Computed values

compound; symmetry; case; method; remark; volume [Å³/atom]; measured
Ac2AgAl; Fm-3m; -; r2SCAN meta-GGA; -; 31.6; -
Cs2LiCrCl6; Fm-3m; -; r2SCAN+rVV10; -; 25.1; -
TaNbP2; P4/mmm; -; DFT-LDA; -; 15.7; -
ilmenite-type magnesium titanium trioxide; -; under 2.5 GPa; rigid-ion Morse (force field); -; 10.4; MgTiO3 (R-3) at ambient pressure: volume = 10.26 Å³/atom (diffraction)
Ca3Zr2SnO9; P4/mmm; under 3 GPa; DFT-LDA; -; 13.0; -
ordered Cd0.5Zn0.5Se; P-4m2; -; r2SCAN meta-GGA; -; 25.7; -
dilanthanum triselenide; P-3m1; -; GGA-PBE; -; 30.5; -
cupric metaphosphate; Pbam; -; r2SCAN meta-GGA; -; 14.1; CuP2O6 (C2/c): volume = 11.86 Å³/atom (diffraction)
LaPdPb2; P4/mmm; -; optB88-vdW; -; 27.3; -
YFe4Si2; Pnnm; -; GGA-PBE; -; 13.7; -
In2AlPAs2; I-4m2; -; r2SCAN meta-GGA; -; 25.6; -
RbMgSF; I-4m2; -; r2SCAN+rVV10; -; 19.1; -
WMnSb; F-43m; -; r2SCAN meta-GGA; -; 16.9; -
paraguanajuatite (dibismuth triselenide); -; -; HSE06+D3; -; 29.8; volume = 28.38 Å³/atom (diffraction)
cubic gallium monoarsenide; -; -; PET-OMAD-S (machine-learned potential); -; 22.7; volume = 22.59 Å³/atom (diffraction)
Sr2CaNBi; P4/mmm; -; DFT-LDA; -; 25.2; -
iridium(IV) oxide; P4_2/mnm; ε_biax = -2.25% in the (100) plane; MACE-MPA-0 (machine-learned potential); -; 11.0; unstrained IrO2 (P42/mnm): volume = 10.68 Å³/atom (diffraction)
niggliite (PtSn); -; ε_biax = -1.2% in the (0001) plane; CHGNet 0.3.0 (machine-learned potential); doubtful: it relaxed to a cell whose proportions differ from the given one's by over 8%; 20.6; unstrained PtSn (P63/mmc): volume = 19.81 Å³/atom (diffraction)
coesite (silicon(IV) oxide); -; -; r2SCAN0; -; 11.3; volume = 11.45 Å³/atom (diffraction)
Ru4GeSi3; R3; -; PET-OMAD-S (machine-learned potential); -; 13.2; -
LiAgPb2F6; P2_1/c; -; r2SCAN meta-GGA; -; 14.6; -
BaSrNb2O6; Fm-3m; -; GGA-PBEsol; -; 13.2; -
Pt2Al3; P-3m1; -; MACE-MPA-0 (machine-learned potential); -; 16.2; -
AgRuO3; R-3c; -; GGA-PBE; -; 13.2; -